DFT results

Q: What does SCAN give for wurtzite CdS (P63mc)?
A: The volume is 25.1 Å³/atom.
Measurements on it find a volume of 25.12 Å³/atom (diffraction).